Task: estimate the BLYP result for ordered Cd0.25Zn0.75Se (space group No. 160) (remark: without LO-TO splitting).
Answer: highest zone-center phonon 234 cm-1

Task: estimate the PET-OMat-S+D3(BJ) (machine-learned potential) result for RbLiSe (rubidium lithium selenide) (space group No. 129) (-2.4% uniaxial strain parallel to [100]) (remark: without LO-TO splitting).
Answer: highest zone-center phonon 366 cm-1

Task: estimate the HSE06+D3 result for SiSSe (space group No. 46) (remark: without LO-TO splitting).
Answer: highest zone-center phonon 603 cm-1

Q: What does r2SCAN+rVV10 give for Se2O2F2 (space group No. 5) (remark: without LO-TO splitting)?
A: The highest zone-center phonon is 815 cm-1.

Task: estimate the EAM (force field) result for intermetallic FePt5 (space group No. 65) (remark: without LO-TO splitting).
Answer: highest zone-center phonon 200 cm-1

Task: estimate the DFT (PBEsol) result for SiO2 (space group Ia-3d) (-0.75% biaxial strain in the (111) plane) (remark: without LO-TO splitting).
Answer: highest zone-center phonon 1198 cm-1
Experiment gives unstrained SiO2 (rutile (stishovite), P42/mnm) a highest zone-centre phonon of 967 cm⁻¹ (Raman scattering).

Q: What does r2SCAN meta-GGA give for Pb3ZnSe2Te2 (space group No. 38) (remark: without LO-TO splitting)?
A: The highest zone-center phonon is 160 cm-1.

Task: estimate the r2SCAN meta-GGA result for Ag2HgSiS4 (space group No. 31) (remark: without LO-TO splitting).
Answer: highest zone-center phonon 514 cm-1